r²SCAN predicts that tetragonal Na2CaP4O12 (P4/nbm, no. 125) has a mean Bader basin volume (Na) of 8.2 Å³, a mean Bader basin volume (Ca) of 11.8 Å³, a mean Bader basin volume (P) of 2.8 Å³ and a mean Bader basin volume (O) of 15.6 Å³. HSE06 + SOC predicts that the InAsP (P fraction 0.3125)/InAlAs (In fraction 0.875) interface, (001) orientation, at the in-plane lattice constant of InAs0.6875P0.3125 has an electron barrier from the first layer into the second of 0.023 eV, a hole barrier from the first layer into the second of -0.057 eV, a theoretical first layer's gap of 0.605 eV and a theoretical second layer's gap of 0.570 eV. LDA predicts that tetragonal TaNi2Si2 (I4/mmm, no. 139) (remark: without LO-TO splitting) has a top optical phonon of 568 cm-1. PBEsol gives cadmium thiogallate (CdGa2S4) a volume of 22.2 Å³/atom. In experiments on it, the volume is 22.37 Å³/atom (diffraction). r²SCAN gives orthorhombic Sr2SnS5 (P2_12_12, no. 18) a nearest neighbours (S–S) of 2.08 Å, a nearest neighbours (Sn–S) of 2.43 Å and a nearest neighbours (Sr–S) of 2.98 Å. r²SCAN gives hexagonal LaZnGe (P6_3/mmc, no. 194) an energy of formation of -0.79 eV/atom. r2SCAN+U predicts that schafarzikite (FeSb2O4) (remark: in its own antiferromagnetic order) has a net moment of 0.00 μB/atom. mBEEF gives orthorhombic VW3O8 (Pmmm, no. 47) (remark: doubtful: it includes the strain energy of another functional's geometry) an energy of formation of -2.08 eV/atom. r2SCAN+rVV10 predicts that orthorhombic SrGaBi (Pnma, no. 62) has a sunlight absorbed by an opaque piece of 52 %, a daylight through a 10 nm film of 23 %, a width of hyperbolic range of 0.00 eV and a mean interband ε2 from 800 to 2500 nm of 17. r2SCAN+rVV10 gives HgCdSe2 (Pmn21) an elastic constant (C44) of 10.9 GPa, an elastic constant (C55) of 11.3 GPa and an elastic constant (C66) of 11.9 GPa. r2SCAN+U predicts that BaFe2IrO6(O2) (C2/m) has a plasma frequency of 0.63 eV, a rms Fermi velocity of 1.65 ×10⁵ m/s, a resistivity times mean free path of 226 ×10⁻¹⁶ Ω m², a lowest plasma frequency of 0.06 eV, a highest plasma frequency of 0.81 eV and a resistivity times mean free path along best axis of 140 ×10⁻¹⁶ Ω m². r2SCAN+rVV10 predicts that triclinic C11H9BrN2O2 (P-1, no. 2) has an electrons per atom (filled shells, C 2p) of 2.7, a band centre from the valence band top (filled shells, C 2p) of -5.25 eV, an electrons per atom (filled shells, H 1s) of 0.6, a band centre from the valence band top (filled shells, H 1s) of -6.24 eV, an electrons per atom (filled shells, O 2p) of 4.6 and a band centre from the valence band top (filled shells, O 2p) of -4.64 eV.